Simulation summary

r2SCAN + spin-orbit coupling gives Mo₂UNa₂O₁₀ (P2₁2₁2₁) a valence-band spin splitting of 0.00 meV.

DFT-r2SCAN gives the (103) surface of AgCdAuGeTe4 (I-4) a specific surface energy of 0.3 J m-2.

DFT-HSE06 gives Ru₃FeCo₄ (Im-3m) (remark: without LO-TO splitting) a highest Γ-point phonon frequency of 290 cm^-1.

DFT-r2SCAN predicts that Al₂Fe₇Sc₃ (R-3m) has a closest Fe–Fe contact distance of 2.45 Å, a shortest Fe–Al distance of 2.49 Å, a shortest Sc–Fe distance of 2.86 Å and a shortest Sc–Al distance of 2.90 Å.

r2SCAN+rVV10 with HSE06 band edges predicts that the Li_Mg defect in CdMg₃Te₄ (P-4m2) (Wyck. 2f, x/a = 0.5, y/b = 0.5, z/c = 0.25) (remark: further charges may be stable) has a no-phonon line energy for electron trapping by the defect in charge state 0 of 2.22 eV, a structural relaxation energy after a defect of charge 0 captures an electron of 0.46 eV, an average phonon energy for electron capture in charge state 0 of 21 meV, a S (Huang–Rhys, lower bound) for e⁻ capture at q = 0 of 21.4, a classical ΔEb for nonradiative electron capture at charge 0 of 1.70 eV and an emission peak energy for radiative electron capture in charge state 0 of 1.76 eV.

DFT-r2SCAN predicts that CsLaSe₂O₈ (P-3) has an average volume of cesium atoms by Bader partitioning of 38.0 Å3, an average volume of lanthanum atoms by Bader partitioning of 19.6 Å3, an average volume of selenium atoms by Bader partitioning of 8.6 Å3 and an average volume of oxygen atoms by Bader partitioning of 19.3 Å3.

DFT-r2SCAN gives AsS (Cmc2₁) (at p = 4.5 GPa) an electronic density of states near the Fermi level (within about 0.4 eV) of 0.321 states/eV per atom.

r2SCAN+rVV10 gives BiSb₃Te₃(0001) surface (R-3m) (top layer Te, then Bi) a specific surface energy of 0.2 J m-2.

When BaMgC2O6 (R-3m) is measured, the volume is 12.21 Å³/atom (diffraction). DFT-r2SCAN gives norsethite BaMgC₂O₆ (R-3m) an atomic volume of 12 Å3/atom.

DFT-r2SCAN gives Sn₃Y₄La₂O₂ (I4/mmm) a formation energy from the elements of -1.7 eV per atom.

DFT-HSE06 gives the Sb_Sn defect in SnCoMg₂ (P6₃/mmc) (substitution level 1/8) an electronic density of states near the Fermi level (within about 0.4 eV) of 0.357 states/eV per atom.

a dielectric-dependent hybrid + spin-orbit coupling gives a PbHfO₃/SrₓPb₁₋ₓHfO₃ (x = 0.5) heterostructure grown on SrZrO₃(001) (remark: this method failed a lab check: barrier for electrons) a band offset CBM(Sr₀.₅Pb₀.₅HfO₃) − CBM(PbHfO₃) of 0.751 eV.